Simulation summary

La3Fe4CmO12 [Pm, monoclinic] by r2SCAN+U => Cm magnetic moment 6.41 μ_B
LiPbPuCl6 [P-31c, trigonal] by r2SCAN+U => Pu magnetic moment 4.72 μ_B
Ti2MnRh3 [P4/mmm, tetragonal] by r2SCAN => Mn magnetic moment 4.07 μ_B
BiPtCr2O8 [Cmmm, orthorhombic] by r2SCAN+U => Pt magnetic moment -0.12 μ_B, Cr magnetic moment 2.29 μ_B
PbFeO3 [R-3] by r2SCAN+U => Pb magnetic moment -0.09 μ_B, Fe magnetic moment 3.92 μ_B [experiment: PbFeO3 (charge-ordered orthorhombic perovskite superstructure, Cmcm): ordered moment 3.8 μB (for Fe, 2 K, neutron powder diffraction)]
LiEuF3 [Pm-3m, cubic] by r2SCAN => Eu magnetic moment 6.86 μ_B
BaNi3Au2 [P6/mmm, hexagonal] by r2SCAN => Ni magnetic moment 0.51 μ_B
CuNi9O10 [P-1] by r2SCAN+U => Cu magnetic moment -0.62 μ_B